Formula & Symmetry & Method & Total magnetic moment per atom [μB per atom] & lab value \\
\hline
Mn$_4$ZnS$_2$Te$_3$ & R3m & HSE06 & 2.00 & - \\
Al$_4$TiC$_4$ & P$\bar{3}$m1 & r²SCAN & 0.00 & - \\
EuNpO3 & Pnma & r²SCAN & 2.00 & - \\
PtCu$_3$Ni$_4$Co$_2$ & C2 & PBEsol & 0.52 & - \\
β-FeLiPO$_4$ & - & r2SCAN+U & 0.00 & FeLiPO4 (orthorhombic olivine, Pnma): saturation moment per atom = 0.6286 μB (single crystal, in a saturating field, 5 K, pulsed-field magnetization) \\
MoZnF$_6$ & R$\bar{3}$ & r2SCAN+U & 0.25 & - \\
Ga$_2$Hf$_5$C$_3$ & R$\bar{3}$m & r²SCAN & 0.00 & - \\
Mo$_2$MnO$_8$ & P$\bar{1}$ & r2SCAN+U+rVV10 & 0.00 & - \\